Reported measurements

- Zn2SiO4 (willemite (phenacite type), R-3, hexagonal axes, 126 atoms per cell, 298 K, X-ray diffraction): cell volume (experimental) 1567 Å³
- SrHfF6 (Cmme, 32 atoms per cell, single crystal, 301 K, single-crystal X-ray diffraction): cell volume (experimental) 435.6 Å³
- C3H7O2N (P212121, 52 atoms per cell, 150 K, diffraction): cell volume (experimental) 423.8 Å³
- SrHI (P4/nmm, Z = 2, diffraction): cell volume (experimental) 161.4 Å³
- La3S4 (I-43d, Z = 4): cell volume (experimental) 665.3 Å³
- ZnKP3O9 (benitoite type, P-6c2, Z = 2): cell volume (experimental) 368.2 Å³
- PrMg2 (Fd-3m, 24 atoms per cell, diffraction): cell volume (experimental) 656 Å³
- C3H10PO5N (P21/c, 80 atoms per cell, 293 K, diffraction): cell volume (experimental) 757.1 Å³
- C5H10Cl3MoO2 (P-1, 42 atoms per cell, 100 K, diffraction): cell volume (experimental) 510.7 Å³
- H2C3Br (P212121, 96 atoms per cell, 295 K, diffraction): cell volume (experimental) 1377 Å³
- NiSb2O6 (trirutile, P42/mnm, 18 atoms per cell): cell volume (experimental) 198.6 Å³
- C10H5N2O (P-1, Z = 2, 296 K, diffraction): cell volume (experimental) 370.9 Å³
- InSb (zincblende, F-43m, Z = 4): cell volume (experimental) 270.8 Å³
- Ti5Si4 (tetragonal, Zr5Si4 type, P41212, Z = 4): cell volume (experimental) 549.3 Å³
- Sc3RuC4 (Immm, 16 atoms per cell, 293 K, diffraction): cell volume (experimental) 184.1 Å³
- YGa2Ni3 (P6/mmm, 18 atoms per cell, diffraction): cell volume (experimental) 269.7 Å³
- NiSe (NiAs type, P63/mmc, Z = 2, 293 K, X-ray powder diffraction): cell volume (experimental) 62.18 Å³
- Na2S2 (α, Na2O2 type, P-62m, 12 atoms per cell, X-ray diffraction): cell volume (experimental) 271.9 Å³
- CsTcNClO4 (P212121, Z = 4, diffraction): cell volume (experimental) 621.9 Å³
- TiZn3 (cubic, Pm-3m, 4 atoms per cell): cell volume (experimental) 61.16 Å³
- NbN (WC type, P-6m2, 2 atoms per cell, N-deficient, NbN0.80-NbN0.90): cell volume (experimental) 20.89 Å³
- SrTbO3 (Pnma, 20 atoms per cell, diffraction): cell volume (experimental) 292.4 Å³
- Li2CrO4 (phenacite structure, R-3, hexagonal axes, Z = 18, X-ray diffraction): cell volume (experimental) 1598 Å³
- BaVS3 (Cmcm, Z = 4, diffraction): cell volume (experimental) 434.6 Å³
- MnO (face-centred cubic, Fm-3m, 8 atoms per cell): cell volume (experimental) 87.23 Å³
- KC8 (Fddd, Z = 8, X-ray diffraction): cell volume (experimental) 897.1 Å³
- CaSi2B2O8 (Pnma, Z = 4, 298 K, diffraction): cell volume (experimental) 543.5 Å³
- Li2C2 (Immm, Z = 2, single crystal, powder X-ray diffraction): cell volume (experimental) 96.18 Å³
- AcOBr (PbFCl type, P4/nmm, Z = 2): cell volume (experimental) 136.6 Å³
- PrRu4P12 (filled skutterudite, Im-3, 34 atoms per cell, 300 K, synchrotron diffraction): cell volume (experimental) 520.2 Å³
- CeTa3O9 (C2/m, 52 atoms per cell, diffraction): cell volume (experimental) 624.1 Å³
- Lu2Ge2O7 (P43212, Z = 4): cell volume (experimental) 551.2 Å³